Simulation summary

Calculations on Ba2Sc2(B2O5)(BO3)2 (C2/c, #15) (temperature: 300 K) with r²SCAN yield a frequency below which heat is carried (50%) of 56 cm-1.

With HSE06, we obtain for ordered MoTe1.5Se0.5 (P3m1, #156) a calculated band gap of 0.99 eV.

Calculations on Ni_i in amorphous ZrO2 (site-averaged) with HSE06 (remark: this method failed its lab check; a learned potential made the glass) yield a transition level above valence band (+3/+2) of 0.77 eV, a transition level below conduction band (+3/+2) of 4.44 eV, a transition level above valence band (+2/+1) of 2.97 eV, a transition level below conduction band (+2/+1) of 2.24 eV, a transition level above valence band (+1/0) of 4.25 eV and a transition level below conduction band (+1/0) of 0.95 eV.

Calculations on Ti3SiN (Cmcm, #63) with r²SCAN yield a field gradient Vzz (Si) of 2.85 ×10²¹ V/m², a field gradient's asymmetry (Si) of 0.50, a field gradient Vzz (N) of 0.78 ×10²¹ V/m², a field gradient's asymmetry (N) of 0.97, a quadrupole coupling size (N) of 0.385 MHz and a highest NQR line (N) of 0.382 MHz.

With r2SCAN+U, we obtain for K2VF5·H2O (C2/c, #15) a calculated band gap of 1.83 eV.

With r2SCAN+rVV10, we obtain for Ba4BiBr3 (Cmmm, #65) a wavelength (dip in reflectance) of 730 nm and a reflectance (dip in reflectance) of 9 %.

With r²SCAN, we obtain for Ba5La3Ga4O16 (P1, #1) an energy of formation of -2.83 eV per atom.

With r2SCAN+rVV10, we obtain for Zn3Sn3P4 (I-4m2, #119) a volume of 23.2 Å³ per atom.

With r²SCAN, we obtain for ScMgPdZn (F-43m, #216) a volume of 17.2 Å³ per atom.

With r²SCAN, we obtain for AgWSbO6 (P-31c, #163) (temperature: 300 K) a median speed (heat carriers along the best direction) of 1.9 km/s and a median lifetime (heat carriers along the best direction) of 5.3 ps.

Calculations on ScZr2Co2 (P4/mbm, #127) with r2SCAN + spin-orbit coupling yield an orbital moments (spins along c, Co) of 0.051 μB and an orbital moments (spins along a, Co) of 0.052 μB.

With r2SCAN+U, we obtain for Sr8Fe2Ru2O13 (C2/m, #12) a net moment of 0.00 μB per atom.

Calculations on Ti2GeN (R-3m, #166) with HSE06 yield an energy of formation of -1.18 eV per atom.

With r²SCAN, we obtain for the (01-15) V5Al2C3 surface (R-3m, #166) a surface energy of 2.39 J/m².

Calculations on AlMo4 (I4/m, #87) with BLYP yield a volume of 16.3 Å³ per atom.

Calculations on Ba2MgGa2 (C2/m, #12) with r²SCAN yield an interband ε2 (0.5 eV) of 38, an interband ε2 (0.75 eV) of 28, an interband ε2 (1 eV) of 26, an interband ε2 (1.25 eV) of 21, an interband ε2 (1.5 eV) of 17 and an interband ε2 (2 eV) of 17.

With HSE06, we obtain for the (100) cubic SrTiO3 surface (top layer a half-occupied layer of TiO2, then SrO, from the bulk band edges) a surface ionization energy of 6.46 eV. As measured, SrTiO3 (cubic perovskite, Pm-3m) has a surface ionisation energy of 7.5 eV ((001) face, photoelectron spectroscopy).

With r²SCAN, we obtain for the (110) LaNiAsO surface (P4/nmm, #129) (remark: on (110), nearest to Ni) a barrier to splitting gaseous H2 in r2SCAN of 0.23 eV, a barrier to splitting adsorbed H2 in r2SCAN of 0.34 eV, a transition-state energy for splitting H2 in r2SCAN of 0.23 eV and an energy of H2's fragments side by side in r2SCAN of -0.07 eV.

Calculations on Ca2TmBiO6 (R3, #146) with r²SCAN yield an energy of formation of -2.70 eV per atom.

With HSE06, we obtain for Vac_Li× (site 1 of 2) in Li2YScSe4 (P2/m, #10) (supercell size: 32 atoms, reference: pure elements) (remark: doubtful: it includes the strain energy of another functional's geometry) a defect formation energy of 3.31 eV.

Calculations on C6H6N4 (P21/c, #14) with r2SCAN+rVV10 yield a bulk over shear modulus of 2.18, a longitudinal sound speed of 4.31 km/s, a transverse sound speed of 2.30 km/s, a mean sound speed of 2.57 km/s, a Debye temperature of 362 K and a minimum lattice thermal conductivity of 1.1 W/(m K).

Calculations on amorphous Ge29Ga28Te26Se17 with r2SCAN+rVV10 (remark: a learned potential made the glass) yield a harmonic heat capacity (100 K) of 0.201 J/(g K), a harmonic heat capacity (150 K) of 0.240 J/(g K), a harmonic heat capacity (200 K) of 0.258 J/(g K), a harmonic heat capacity (250 K) of 0.267 J/(g K), a harmonic heat capacity (300 K) of 0.273 J/(g K) and a harmonic heat capacity (400 K) of 0.278 J/(g K).

Calculations on Zr5Mn4Al (Pmmm) with r²SCAN yield a plasma frequency of 2.09 eV, a rms Fermi velocity of 2.16 ×10⁵ m/s, a resistivity times mean free path of 27.3 ×10⁻¹⁶ Ω m², a lowest plasma frequency of 1.70 eV, a highest plasma frequency of 2.56 eV and a resistivity times mean free path along best axis of 19.3 ×10⁻¹⁶ Ω m².

Calculations on HfZrNi (Fmmm) with r²SCAN yield a mean Bader charge (Hf) of 0.73 e, a mean Bader charge (Zr) of 0.78 e and a mean Bader charge (Ni) of -1.51 e.